Crystal  Space group  System  Method  Remark  Result  expt.
EuGe2-type barium disilicide  -  +1.5% biaxial strain in the (0001) plane  r²SCAN  -  volume 26.0 Å³ per atom  unstrained BaSi2 (P-3m1): volume = 25.20 Å³/atom (diffraction)
o'-phosphorus pentoxide  Pnma, no. 62  -  r2SCAN+rVV10  -  bulk modulus 49 GPa  P2O5 (amorphous): bulk modulus = 24.8 GPa (293 K)
SnPd4In  Cmmm, no. 65  -  OFR2  -  volume 16.4 Å³ per atom  -
NaGdTiO4  Pbcm, no. 57  -  r²SCAN  -  Neel temperature 2.8 K; mean field temperature 6.5 K; Curie Weiss temperature -14 K; magnon bandwidth 0.71 meV; fastest magnon speed 0.28 km/s  -
Ta3AlN  Cmcm  -  r²SCAN  -  states at Fermi level with spin-orbit coupling 0.42 per eV per atom; cohesive energy with spin-orbit coupling 6.88 eV/atom  -
MnSe (manganese selenide)  Amm2, no. 38  -  r²SCAN  -  electron density of states mass 0.87 m_e; effective density of conduction states at 300 K 2e+19 per cm³; distance to the next conduction band of its spin 0.18 eV; hole mass 0.94 m_e; hole density of states mass 2.8 m_e; effective density of valence states at 300 K 1.2e+20 per cm³  -
K2RbSc3S6  Cm  -  HSE06  -  calculated band gap 2.92 eV  -
MnCo3  I4/mmm, no. 139  -  r²SCAN  -  bulk modulus 185 GPa  -
L12 Ni3Sn  -  -  RPA@r2SCAN  -  formation energy -0.20 eV per atom  Ni3Sn (P63/mmc): formation enthalpy = -97.3 kJ/mol, or -0.252 eV/atom (298 K)
BaRu2Ge2  Fddd, no. 70  (010) slab, 7.9 Å film  PBEsol  -  density of states within about 0.2 eV of the Fermi level 0.774 states/eV per atom  -
InAlGa2P3As  Pm, no. 6  -  r2SCAN-L  -  formation energy -0.48 eV per atom  -
CaHf3N4  P63/mmc  -  PBEsol  -  density of states within about 0.4 eV of the Fermi level 0.237 states/eV per atom  -
zincblende zinc telluride  -  Ta_i diffusion, doubly positive, unpaired electrons: 3  RPA+ on r2SCAN's orbitals  The search reached its limit of time before it had tried every likely hop, so a lower path is likelier than usual; If the spin changes on the way, to 1 unpaired electrons, the barrier in r2SCAN could be as low as 1.74 eV; this method missed its lab check  migration barrier (in all three dimensions) 2.04 eV  -
BaPd3Bi2  C2/m, no. 12  (100) slab  r²SCAN  -  work function 3.87 eV  -
GdYO3  Pnma, no. 62  -  r²SCAN  -  electrons per atom (filled shells, Y 4d) 1.2; band centre from the valence band top (filled shells, Y 4d) -2.14 eV; electrons per atom (filled shells, Gd 5d) 1.2; band centre from the valence band top (filled shells, Gd 5d) -2.33 eV; electrons per atom (filled shells, Gd 4f) 7.1; band centre from the valence band top (filled shells, Gd 4f) -1.74 eV  -
Ca11Al14O32  C2, no. 5  -  r²SCAN  -  electrons per atom (filled shells, Al 3p) 0.7; band centre from the valence band top (filled shells, Al 3p) -2.98 eV; electrons per atom (filled shells, O 2p) 5.3; band centre from the valence band top (filled shells, O 2p) -1.99 eV  -